Q: What does r²SCAN give for cristobalite-like boron phosphate?
A: The hole Fröhlich mass is 4.4 m₀ and the Fröhlich effective mass for electrons is 0.57 m₀.

Task: estimate the r²SCAN result for RbBe₂F₅ (C2, No. 5).
Answer: maximum Pockels coefficient r_max 0.59 pm/V, maximum electro-optic figure of merit n³r 1.46 pm/V and maximum electro-optic figure of merit n³r/ε (ε along the field) 0.32 pm/V

Q: What does HSE06+D3(BJ) give for HfZrSn₂S₈ (P2/m, No. 10) (superlattice with 1/1 periodicity)?
A: The computed bandgap energy is 0.9 eV.

Q: What does r²SCAN+rVV10 give for C₂₈H₂₆N₄O₄ (P1̄, No. 2)?
A: The formation energy from the elements is -0.1 eV/atom.

Q: What does DD-r²SCANH with spin-orbit coupling give for Na₄Ga₃Ge₃O₁₂Br (P4̄3n, No. 218)?
A: The computed bandgap energy is 6.9 eV.

Task: estimate the r²SCAN+rVV10 result for a neutral Se vacancy in AgMg2InSe4 (I-42m) (Se-rich).
Answer: defect formation enthalpy ΔH_f 2.9 eV

Task: estimate the r²SCAN result for the (211) perovskite strontium chromite surface (terminated by half a layer of O, with SrCrO beneath).
Answer: surface energy per unit area 0.8 J m-2

Q: What does r²SCAN+rVV10 give for CsLiNp₂Te₄ (Cmcm, No. 63)?
A: The cohesive energy per atom is 4.15 eV/atom and the calculated density is 6.54 g/cm^3.

Experimentally, V2O5 (Pmmn) has a formation enthalpy of -370.6 kcal/mol, or -2.296 eV/atom (298.15 K).
Q: What does PBE+U give for α-V2O5 (Pmmn)?
A: The formation energy from the elements is -2.3 eV/atom.

Task: estimate the HSE06 result for Nb2O3 (R-3).
Answer: computed bandgap energy 0.5 eV

Task: estimate the HSE06 + spin-orbit coupling result for the Hg₀.₃₇₅Cd₀.₆₂₅S₀.₃₁₂₅Se₀.₆₈₇₅/In₀.₀₆₂₅Al₀.₉₃₇₅P₀.₁₂₅Sb₀.₈₇₅ interface, coherently strained to (110)-oriented AlAs₀.₀₆₂₅Sb₀.₉₃₇₅.
Answer: valence band step from In₀.₀₆₂₅Al₀.₉₃₇₅P₀.₁₂₅Sb₀.₈₇₅ to Hg₀.₃₇₅Cd₀.₆₂₅S₀.₃₁₂₅Se₀.₆₈₇₅ -0.881 eV, computed band gap of Hg₀.₃₇₅Cd₀.₆₂₅S₀.₃₁₂₅Se₀.₆₈₇₅ 0.808 eV and computed band gap of In₀.₀₆₂₅Al₀.₉₃₇₅P₀.₁₂₅Sb₀.₈₇₅ 1.406 eV

Measurements on C4H8ClN3O (P21/c) find a volume of 9.70 Å³/atom (120 K, diffraction).
Task: estimate the r²SCAN+rVV10 result for C₄H₈ClN₃O (P2₁/c, No. 14).
Answer: atomic volume 9 Å³/atom

Task: estimate the r²SCAN+rVV10 result for amorphous Zr₀.₆₃Al₀.₂₂Si₀.₀₈Hf₀.₀₇O₁.₈₉ (remark: a learned potential made the glass).
Answer: mean Born charge of Al 3.00 e, mean Born charge of Hf 4.97 e, mean Born charge of O -2.35 e, mean Born charge of Si 3.54 e and mean Born charge of Zr 5.03 e

Task: estimate the r²SCAN+rVV10 result for Re(0001) on K-ended KMgF3(001) (cubic perovskite structure) (remark: this method failed a lab check: a work of adhesion's change between two substrates).
Answer: ideal work of separation (W_sep) 0.34 J m-2, metal–substrate work of adhesion W_a (not exceeding 2σ_metal) 0.34 J m-2 and contact angle 153 degrees

Task: estimate the r²SCAN with HSE06 band edges result for La on Ti's site in La2TiO5 (Pnma).
Answer: number of unpaired electrons (q = +2) 1, number of unpaired electrons (q = +1) 0.00, number of unpaired electrons (q = 0) 1 and number of unpaired electrons (q = -1) 0.00

Task: estimate the r²SCAN result for the (0001) TiTa₆Nb₂ surface (P3̄m1, No. 164).
Answer: surface energy per unit area 2.7 J m-2

Q: What does r²SCAN give for Sc₂TeO₆ (scandium tellurate) (P4₂/mnm, No. 136)?
A: The atomic volume is 12 Å³/atom.

Q: What does r²SCAN give for FePd4ZnGa2 (P4/mmm)?
A: The resistivity–mean free path product along the worst axis is 22.8 ×10⁻¹⁶ Ω m².

Task: estimate the r²SCAN result for In₅Te (Cm, No. 8).
Answer: 450 nm reflectance 74 %, 550 nm reflectance 74 %, 633 nm reflectance 73 % and 650 nm reflectance 73 %

Q: What does r²SCAN give for YGa₃ (Pm3̄m, No. 221) (remark: the crystal is unstable)?
A: The energy liberated by reaction with solid Al is 0.02 eV per Al atom.

Q: What does HSE06 give for In₅Al (C2/m, No. 12) (remark: doubtful: it relaxed to a cell whose proportions differ from the given one's by over 8%)?
A: The computed bandgap energy is 0.0 eV.

Task: estimate the r²SCAN result for La₅RhGe₂ (Pbam, No. 55).
Answer: bulk modulus B_0 53 GPa

As measured, SmRh2 (Fd-3m) has a saturation moment per atom of 0.11 μB (polycrystal, 2 K, vibrating sample magnetometry at 5 T).
Q: What does revPBE+D3 give for cubic Laves phase SmRh₂ (remark: 4f moments left out)?
A: The magnetic moment is 0.0 μB/atom.

Task: estimate the GGA-PBEsol result for AuLaO2 (P21/m).
Answer: formation energy from the elements -2.2 eV/atom